La3MnFeSb3O14 (R-3m); DFT (r2SCAN); DOS within ~0.4 eV of E<sub>F</sub> 0.134 states/eV per atom; spin polarization P close to the Fermi level -95.14 %; maximum local spin moment 4.524 μ_B
Ag6HgIn (Amm2), (011) surface; DFT (r2SCAN); γ<sub>surf</sub> 0.73 J/m^2
FeKCl<sub>3</sub> (Pnma, no. 62); r²SCAN+U; 1D u<sub>rms</sub>(K) at 0 K 0.067 Å; 1D u<sub>rms</sub>(Fe) at 0 K 0.051 Å; 1D u<sub>rms</sub>(Cl) at 0 K 0.060 Å
SnPbMgS<sub>3</sub> (P3m1, no. 156); DFT-PBEsol (remark: without LO-TO splitting); ω<sub>max</sub>(Γ) 275 1/cm
PtNi<sub>3</sub>Si<sub>4</sub> (Pm, no. 6); DFT (r2SCAN); density of states at the Fermi level 0.26 per eV per atom
AlSr<sub>3</sub>Sb<sub>3</sub> (Cmce, no. 64), at 300 K; r²SCAN+rVV10; lattice thermal conductivity (κ<sub>l</sub>) along [100] 1.4 W m⁻¹ K⁻¹; κ<sub>lat</sub> (b axis) 1.5 W m⁻¹ K⁻¹; κ<sub>lat</sub> (c axis) 1.8 W m⁻¹ K⁻¹; vs measured: thermal conductivity = 1.1 W/(m K) (polycrystal, 297 K, less the electrons' part)
Te2AsPSe (C2/m); SCAN+rVV10; volume 25.5 Å3/atom
In<sub>2</sub>PtTi (Cmcm, no. 63); DFT (r2SCAN); unsigned quadrupole coupling constant (QCC) of In 189 MHz; position of the highest-frequency peak in the indium NQR spectrum 30.0 MHz
MnNiCa<sub>3</sub>O<sub>6</sub> (R-3c, no. 167); r²SCAN+U; vib. free energy (50 K) 62 meV per atom; vib. free energy (100 K) 61 meV per atom; vib. free energy (200 K) 53 meV per atom; vib. free energy (298 K) 37 meV per atom; vib. free energy (600 K) -48 meV per atom; vib. free energy (1000 K) -217 meV per atom
Rb<sub>2</sub>SiH<sub>6</sub> (Fm-3m, no. 225), -3% biaxial strain in the (111) plane; rSCAN; computed minimum vertical band gap 2.876 eV
Ti<sub>5</sub>ScN<sub>4</sub> (C2/m, no. 12); DFT (r2SCAN); CIE 1976 lightness 76; colour parameter a* 2; b* value 5; chroma C* 6
K3Gd(BH4)6 (P21/c); DFT (r2SCAN); electric field gradient V<sub>zz</sub> at Gd 2.04 ×10²¹ V/m²; gadolinium electric field gradient (EFG) asymmetry parameter 0.65; unsigned quadrupole coupling constant (QCC) of Gd 62.6 MHz; position of the highest-frequency peak in the gadolinium NQR spectrum 33.4 MHz
ordered Mg<sub>0.25</sub>Cd<sub>0.75</sub>S<sub>0.25</sub>Se<sub>0.75</sub> (P3m1, no. 156), -3% biaxial strain in the (0001) plane; DFT (r2SCAN); computed E<sub>gap</sub> 1.42 eV
Ba2SrIrO6 (Fm-3m); DFT (r2SCAN); unsigned quadrupole coupling constant (QCC) of Sr 1.58 MHz; position of the highest-frequency peak in the strontium NQR spectrum 0.264 MHz; electric field gradient V<sub>zz</sub> at O 5.81 ×10²¹ V/m²; oxygen electric field gradient (EFG) asymmetry parameter 0.03; unsigned quadrupole coupling constant (QCC) of O 3.59 MHz; position of the highest-frequency peak in the oxygen NQR spectrum 1.08 MHz
Ti3InS6 (P-3m1), P substituting for S (site 1 of 3), 1 in 18; hybrid DFT (HSE06); DOS within ~0.4 eV of E<sub>F</sub> 0.235 states/eV per atom
CsNa2VSe4 (I-42m); DFT (r2SCAN); ΔH<sub>f</sub> -1.15 eV atom⁻¹
Ca2Cu4AuAs3 (P-4m2); DFT (r2SCAN); width of the hyperbolic region 0.28 eV; absorptive part ε<sub>2</sub> of the interband dielectric function averaged from 800 to 2500 nm 20
L10 FeNi, +3% uniaxial strain along [100], other dimensions held; optPBE-vdW; net magnetization 1.64 μ_B/atom; vs measured: unstrained Fe0.5Ni0.5 (alloy, Fm-3m): saturation moment per atom = 1.56 μB (single crystal, 300 K, disordered, volume magnetization)
K2Li3FeO4 (P21/c); r²SCAN+U; E(VB) − E(VB−1) in the spin channel of the valence-band maximum 0.00 eV
Sc<sub>3</sub>Te (Pnma, no. 62); DFT (r2SCAN); bare plasma frequency ω<sub>pl</sub> 0.77 eV; rms electron group velocity at E<sub>F</sub> 1.35 ×10⁵ m/s; electrical resistivity times electron MFP 122 ×10⁻¹⁶ Ω m²; ω<sub>p</sub>,min 0.68 eV; largest intraband plasma frequency 0.92 eV; figure of merit ρλ along the optimal transport axis 89.1 ×10⁻¹⁶ Ω m²
calcium metaphosphate (Cc, no. 9), sulfur incorporated on the oxygen sublattice, site 4a at 0.32 0.4 0.37, in the growth that favours it most; r²SCAN with HSE06 band edges (remark: further charges may be stable); formation energy with the Fermi level at midgap 1.10 eV
PrCs<sub>3</sub>Sb<sub>2</sub>O<sub>6</sub> (P-3m1, no. 164); hybrid DFT (HSE06) (remark: 4f levels left out); computed minimum vertical gap between the valence and conduction bands 3.96 eV; computed E<sub>gap</sub> with SO coupling 3.90 eV
AlAu<sub>6</sub>Ba<sub>12</sub> (Im-3, no. 204); DFT (r2SCAN); cohesion energy 3.06 eV atom⁻¹; volumetric mass density 6.13 g/cm³; ΔH<sub>f</sub> (incl. SOC) -0.501 eV atom⁻¹
amorphous Si-N-O (40 at.% N and 20 at.% O, balance Si), iron interstitial defect, mean over sites, Fermi level at the valence band's top, against bcc Fe; DFT (r2SCAN) (remark: the same calculation in HSE06 failed its lab check in oxides; a learned potential made the glass); E<sub>form</sub> for charge state +2 0.20 eV; E<sub>form</sub> for charge state +1 0.97 eV; E<sub>form</sub> for charge state 0 2.72 eV